1. HfVGe in I4/mmm: r2SCAN meta-GGA Hf 5d contribution to N(EF) in states per eV per Hf atom 0.34, V 3d contribution to N(EF) in states per eV per V atom 0.51, Ge 4s contribution to N(EF) in states per eV per Ge atom 0.003, Ge 4p contribution to N(EF) in states per eV per Ge atom 0.080
2. MgH10As4O16 in P-1: r²SCAN+rVV10 energy spacing of the two uppermost valence bands 0.08 eV
3. Ba2Pt4InAs3 in P-4m2: r2SCAN meta-GGA mean Bader basin volume V_Bader of Ba 23.9 Å^3, mean Bader basin volume V_Bader of Pt 23.5 Å^3, mean Bader basin volume V_Bader of In 18.3 Å^3, mean Bader basin volume V_Bader of As 19.2 Å^3
4. ScTiMn3Fe in C2/m: r2SCAN meta-GGA calculated energy band gap 0.00 eV
5. Pnma MgB4(001) on R3m MoS2(0001), fit 2: r²SCAN+rVV10 with HSE06 band edges valence band offset (film relative to the substrate) 1.36 eV, conduction band offset (film relative to the substrate) 0.620 eV
6. Rh3SnBi2 in Cmcm: r2SCAN meta-GGA width of the hyperbolic frequency range 0.00 eV, mean ε2 over 800–2500 nm (interband only, no Drude term) 30
7. Ag2ZnFeF7 in Imma, (110) surface, ending in half a plane of F over F and F, from the bulk band edges: r²SCAN+U CBM depth below vacuum 5.07 eV
8. Na2LiCdCl5 in Cmc2_1: r2SCAN meta-GGA energy above the ground-state hull 31 meV per atom, cohesion energy 3.08 eV/atom, volumetric mass density 2.77 g/cm^3
9. Y3Mn2Sb3O14 in R-3m: r²SCAN+U G-modulus 95.2 GPa, Young modulus 242 GPa, Poisson's coefficient ν 0.27, volumetric mass density 5.88 g/cm^3, bulk modulus −V(∂P/∂V) 174 GPa, elastic anisotropy index Aᵁ 0.05
10. TaB in Cmcm, +4.5% shear strain between [100] and [010]: MACE-MPA-0 (machine-learned potential) lowest optical phonon frequency at Γ (imaginary shown as negative) 162.9 1/cm
11. Ag2Cu3Zn in P4/mmm: HSE06 hybrid DFT N(E) within ~0.2 eV of EF 0.249 states/eV per atom
12. Ta4ZnSiC2 in P-6m2: r2SCAN meta-GGA first-neighbor distance r(Ta–C) 2.17 Å, first-neighbor distance r(Ta–Si) 2.62 Å, first-neighbor distance r(Ta–Zn) 2.83 Å
13. MgGa2SiN4 in I-42m, evaluated at temperature T = 300 K: r2SCAN meta-GGA frequency below which phonons contribute 50% of κL in 100 nm grains 148 1/cm, frequency below which phonons contribute 90% of κL in 100 nm grains 287 1/cm
14. amorphous silver-germanium-silicon-tellurium (13 at.% Ag, 10 at.% Ge, 46 at.% Si and 31 at.% Te): r²SCAN with HSE06's shift (remark: a learned potential made the glass; this method failed a lab check: Tauc gap, between like materials) calculated Tauc gap 0.385 eV
15. CaPd3Ge in Imma, using the BaPd3Ge cell parameters: PET-OMat-S (machine-learned potential) Hill shear modulus 19.24 GPa, polycrystalline Young's modulus (Hill) 48.81 GPa, VRH Poisson's ratio 0.269, aggregate compressional wave velocity VP 3.087 km/s, speed of sound (shear waves, polycrystal) 1.736 km/s, θD from elastic constants 203.8 K
16. Ba3Ag2N in C2/c: r2SCAN meta-GGA plasma energy 1.56 eV, square root of the mean-square Fermi velocity 2.75 ×10⁵ m/s, product of resistivity and mean free path 58.9 ×10⁻¹⁶ Ω m², smallest intraband plasma frequency 1.29 eV, ħω_p (max) 1.85 eV, ρλ along the most favorable axis 40.7 ×10⁻¹⁶ Ω m²
17. TlVF2 in R-3m: r²SCAN+U+rVV10 CIELAB lightness 82, CIELAB a* (+ red, − green) -1, colour coordinate b* -1, colour coordinate C* (CIELAB) 1
18. Mn2Sc2O7 in Fd-3m: LDA+U, by the generalised Bloch theorem generalized Bloch theorem (GBT) stabilization energy of a spin spiral with respect to the lowest-energy collinear configuration 0.0 meV per magnetic atom
19. NiCd3 in P4_2/mnm: r2SCAN meta-GGA mean atomic volume 19.7 Å³ per atom
20. YAuO2 in P63/mmc, (21-30) surface: r2SCAN meta-GGA surface formation energy 0.97 J m-2
21. CuBS2 in Pmc2_1: r2SCAN meta-GGA calculated energy band gap 1.52 eV [expt.: CuBS2 (I-42d): optical gap = 3.61 eV (at an unstated temperature, by diffuse reflectance, on a powder)]
22. Cs2AgHg2Br8 in C2/m: r²SCAN+rVV10 average net Bader charge per Cs atom 0.84 e, average net Bader charge per Ag atom 0.60 e, average net Bader charge per Hg atom 0.71 e, average net Bader charge per Br atom -0.46 e
23. Na4ZnCr3O8 in R-3m: r²SCAN+U Zn 3d orbital occupancy per atom 9.9, band center ε_3d − EF of occupied Zn states -5.14 eV, Cr 3d orbital occupancy per atom 4.1, band center ε_3d − EF of occupied Cr states -2.60 eV, O 2p orbital occupancy per atom 5.1, band center ε_2p − EF of occupied O states -3.34 eV
24. Ta4Nb2C3 in P31m: HSE06 hybrid DFT lowest optical phonon frequency at Γ (imaginary shown as negative) 131.7 1/cm
25. Hg3(SO4)2(OH)2·H2O in C2/c: r²SCAN+rVV10 first-neighbor distance r(H–O) 0.98 Å, first-neighbor distance r(S–O) 1.47 Å, first-neighbor distance r(Hg–O) 2.08 Å
26. Cs2MgI2Cl2 in I4/mmm: DFT-LDA static εr 7.3
27. Ti6PdAu in Pm-3: r2SCAN meta-GGA calculated Eg^SOC 0.00 eV
28. NdGaO3 in Pnma: MS2 (remark: without LO-TO splitting) ω_max(Γ) 675 1/cm
29. Na5InI6 in C2/m: r²SCAN+rVV10 energy above the ground-state hull 22 meV per atom, cohesion energy 2.71 eV/atom, volumetric mass density 3.99 g/cm^3, ΔHf (incl. SOC) -1.276 eV/atom
30. Mn2CoGaN in C2/m: r2SCAN meta-GGA (remark: metallic, and in good metals electrons carry most of the heat) bulk-to-shear modulus ratio 1.79, longitudinal elastic wave velocity (vl) 5.77 km/s, shear-wave speed cs 3.27 km/s, mean sound speed 3.63 km/s, TD 475 K, theoretical minimum κL 1.3 W/mK
31. Ti4TaZn5 in P4/mmm: r2SCAN meta-GGA principal EFG component Vzz at the Ta site 20.3 ×10²¹ V/m², (Vxx − Vyy)/Vzz at the Ta site 0.00, Ta NQCC (absolute value) 1553 MHz, highest Ta NQR frequency 333 MHz
32. Ba2Zr6O13 in C2/m: r2SCAN meta-GGA incompressibility 119 GPa